First-principles data

With r2SCAN, at 0 K, by one route, we obtain for ordered LiCd0.5Zn0.5F3 (R3) a spontaneous polarization P_s of 41.8 μC/cm².
Calculations on ordered AlP0.5Sb0.5 (P-4m2) (under 2 GPa pressure) with PBE0@PBE yield a calculated direct band gap of 1.850 eV.
Calculations on TlPbAcCl6 (Imm2) with r2SCAN+rVV10 yield a volume per atom of 30 Å^3/atom.
With r²SCAN, we obtain for SrCdZnP2 (P21/m) a formation energy per atom of -0.8 eV/atom.
With DFT-LDA, we obtain for Al2BP3 (P3m1) ((0001) biaxial strain, ε = -1.6%) a calculated direct band gap of 1.346 eV.
Calculations on TcF4 (I-42m) with a study of an altermagnet's splitting in HSE06 (with r2SCAN's k-mesh correction) (remark: from a coarse k-mesh) yield an average altermagnetic spin splitting (HSE06) of 0.015 eV.
With r²SCAN, we obtain for ScNb3S6 (P6322) a calculated density of 4.52 g/cm3 and an atomization energy per atom of 5.71 eV/atom.
With GGA-PBEsol, we obtain for cubic perovskite CsHgF3 (under 10 GPa pressure) an electron effective mass m* of 0.32 m0.
Calculations on YPdBi (P4/nmm) with r2SCAN+rVV10 yield a calculated density of 9.40 g/cm3, a formation energy with respect to competing phases of 134 meV/atom, an atomization energy per atom of 4.70 eV/atom and an electronic density of states at the Fermi level N(E_F) of 0.15 per eV per atom.
Calculations on HfO2: polar orthorhombic HfO2 with 2 La and 2 H added, and 2 Hf and 1 O removed, in charge state −2, structure 879dc6 with PBEsol yield an E − E_initial of -4.14 eV.
With r²SCAN, we obtain for Ti3Ir9Pt6H2 (C222) (treated as non-magnetic) a formation energy per atom of -0.4 eV/atom.
With a fit to the RPA's screening (on r2SCAN's bands), we obtain for zinc-blende Ge0.5Si0.5 an inverse screening length of 1.22 Å⁻¹.
With r²SCAN, we obtain for LiBF4 (F222) a volume per atom of 16 Å^3/atom. In experiments on LiBF4 (P3121), the volume is 12.67 Å³/atom (200 K, diffraction).
With r²SCAN, we obtain for Zr3Cd (P4/mmm) a calculated density of 7.10 g/cm3, a formation energy with respect to competing phases of 13 meV/atom and an electronic density of states at the Fermi level N(E_F) of 0.91 per eV per atom.
With r2SCAN+rVV10, we obtain for InBr (Fm-3m) a net magnetization of 0.0 μ_B/atom.
Calculations on Gd2Pd11Tl3 (Pmmm) with r²SCAN yield a formation energy per atom of -0.5 eV/atom.
Calculations on CsCaBi (P63/mmc) with HSE yield a calculated lowest direct bandgap of 0.59 eV.
With PET-OMAD-S (machine-learned potential), we obtain for In6As4SbP (P3m1) (2/2 superlattice) a formation energy per atom of -0.2 eV/atom.
With GGA-PBEsol, we obtain for B1 ScS (+2.4% strain along [001], no Poisson relaxation) a mean nearest-neighbour (NN) spacing of 2.574 Å, a shortest bond length from Sc to its first coordination sphere of 2.574 Å and a first-shell Sc bond distance (max.) of 2.635 Å.
With PBE+D3(BJ), we obtain for AlGaAs2 (Cm) an excess enthalpy over a mechanical mixture of P63mc GaAs and P63mc AlAs of 2.691 meV/atom.
Calculations on demicheleite-(Cl) (BiSCl) with DD-r2SCANH with spin-orbit coupling yield a calculated E_gap of 2.2 eV. In experiments on it, the band gap is 1.89 eV (experimental value quoted from Springer Materials).
With r²SCAN, we obtain for IrBe5 (F-43m) a volume per atom of 9 Å^3/atom.
With PBE+D3(BJ), we obtain for a sheet of MgIn2Se4 (R-3m) (2 layers) an energy of cleavage of 0.3 J m⁻².
With GGA-PBEsol, we obtain for θ-Al2Cu (I4/mcm) a volume per atom of 14 Å^3/atom. In experiments on it, the volume is 14.96 Å³/atom (diffraction).
Calculations on CdInPS (Pmn21) with a calculation of effective masses (r2SCAN on HSE06's structure, without spin-orbit coupling) yield a lowest hole effective mass in any crystal direction of 0.16 m0, a vertical energy spacing from the valence band edge to the next band below of 0.18 eV, a minimum energy separation to the next conduction band for states near the CBM of 1.45 eV, a minimum energy spacing between the highest and second-highest valence bands near the band edge of 0.11 eV and an average effective mass of the heavier carrier (r2SCAN) of 0.39 m0.
Calculations on Pb2FeTaO6 (Amm2) (element: Fe) with PBEsol+U+V (U and V by linear response) yield a largest magnetic moment on any atom calculated with PBEsol+U+V of 3.85 μB.
Calculations on Ta3BeN (Cmcm) (wavelength: 633, thickness: 10) with r2SCAN, for the best-conducting or the mean polarisation yield an E_pl of the lowest plasmon mode (best-conducting or average polarization) of 21.62 eV.
With r²SCAN, we obtain for SrLa3Al8 (P3m1) a net magnetization of 0.0 μ_B/atom.
With r²SCAN, we obtain for CaPt2Al2 (P4/nmm) a hyperbolic bandwidth of 0.00 eV, a chroma C* of 9, a L* value of 86, a red–green coordinate a* of 0.00, a yellowness (b*) of 9 and a smallest principal value of ħω_p of 3.35 eV.
Calculations on ordered Rb0.5Na0.5MgF3 (P4mm) with r2SCAN, of the electrons alone, at long wavelengths yield a refractive index of 1.417 and a Δn of 0.001.
Calculations on Mn3As2 (Pn-3m) with r²SCAN yield a calculated lowest direct bandgap of 1.09 eV.
Calculations on Ga3P2Sb (P3m1) with GGA-PBEsol yield a volume per atom of 23 Å^3/atom.